Simulation summary

According to r2SCAN+D4, ordered BaSe0.25Te0.75 (No. 47) (at 6 gigapascals) has a theoretical band gap of 1.70 eV.
At the DFT-LDA level, NiNb3 (No. 223) (in the unit cell of Nb3Pt) shows a theoretical band gap of 0.00 eV.
According to PBE0, Y7AlGeSi7O28 (P1) has a theoretical band gap of 6.43 eV.
According to HSE06 hybrid DFT, Sc23HoBa24O60 (No. 6) (remark: 4f levels left out) has a theoretical band gap of 4.17 eV.
According to r2SCAN+SOC, a two-dimensional structure of Mo3TaS4Se4 (No. 6) (layer count 1) has a theoretical band gap of 0.00 eV.
At the DFT (PBEsol) level, the (101) SnPt4Sc5 surface (No. 123) (12.8 Å thin film) shows a theoretical band gap of 0.00 eV.
According to rMS-RPBEl, In3NiLa (No. 119) has a theoretical band gap of 0.00 eV.
At the HSE06 hybrid DFT level, ordered Mg0.4Hg0.6S (No. 119) shows a theoretical band gap of 1.66 eV.
According to HSE06+D3, lead bromoiodide (No. 29) has a theoretical band gap of 3.04 eV.
According to r2SCAN meta-GGA, V2NbBi2Cs3O12 (No. 9) has a theoretical band gap of 3.57 eV.
According to HSE06 hybrid DFT, post-perovskite MgGeO3 (Cmcm) has a theoretical band gap of 4.73 eV. In the lab, MgGeO3 (Pbca) shows an optical gap of 5.68 eV (polycrystal, 295 K, diffuse reflectance).
At the M08-SO level, TiK3NaS4 (No. 215) shows a theoretical band gap of 3.48 eV.
According to HSE06 hybrid DFT, Zn2ZrAl (No. 38) has a theoretical band gap of 0.00 eV.
According to HSE06 hybrid DFT, NpGdTe4 (No. 44) has a theoretical band gap of 0.00 eV.
According to HSE06 hybrid DFT, MnNb3P6O24 (No. 1) has a theoretical band gap of 2.99 eV.
According to DFT (PBEsol), C54 titanium digermanide (ε_[001] = -1%, uniaxial) has a theoretical band gap of 0.00 eV. When unstrained TiGe2 (Fddd) is measured, the band gap is 0 eV (metallic, no gap).
According to HSE06 hybrid DFT, AgLaSeS (No. 166) has a theoretical band gap of 2.57 eV.
At the LAK level, HgNi2Sc3 (No. 123) shows a theoretical band gap of 0.00 eV.
According to HSE06 hybrid DFT, Bi2O5 (No. 15) has a theoretical band gap of 0.40 eV.
At the AM05 level, InNbO4 (P2/c) (+2% biaxial strain in the (001) plane, other dimensions held) shows a theoretical band gap of 2.95 eV.
According to an optimally tuned hybrid with spin-orbit coupling, corundum-type Ta2Mg4O9 (geometry: r2SCAN) has a theoretical band gap of 7.09 eV.
At the HSE06 hybrid DFT level, MgFeScO4 (Imma) shows a theoretical band gap of 4.24 eV.
At the HSE06 hybrid DFT level, SnS2 (R-3m) shows a theoretical band gap of 2.26 eV. When SnS2 (berndtite, P-3m1) is measured, the band gap is 2.1 eV.
According to GW (G0W0@r2SCAN), chalcopyrite copper thiogallate (No. 122) (ε_[100] = -0.75%, uniaxial) has a theoretical band gap of 1.68 eV. In experiments on unstrained CuGaS2 (chalcopyrite, I-42d), the band gap is 2.4 eV.
At the HSE06 hybrid DFT level, C16H8Cl2N6NiO4 (No. 2) shows a theoretical band gap of 1.80 eV.
At the GW (G0W0@r2SCAN) level, vanadyl molybdate (No. 85) shows a theoretical band gap of 2.32 eV. Measurements on it find an optical gap of 0.9 eV (direct allowed plot, lower of two edges, photoacoustic spectroscopy).
At the DFT (PBEsol) level, AgCoLa2 (No. 10) shows a theoretical band gap of 0.00 eV.
According to HSE06 hybrid DFT, MnVAs (No. 129) has a theoretical band gap of 0.00 eV.
According to HSE06 hybrid DFT, CaGe2As2 (P42mc) has a theoretical band gap of 0.19 eV.
According to BEEF-vdW, hcp elemental ruthenium has a theoretical band gap of 0.00 eV. As measured, it has a band gap of 0 eV (a metal, no gap).
According to HSE06 hybrid DFT, TiCdTeO6 (No. 149) has a theoretical band gap of 3.88 eV.
According to rev-vdW-DF2, BaSrMgB2S6 (Cm) (+1% biaxial strain in the (100) plane) has a theoretical band gap of 1.66 eV.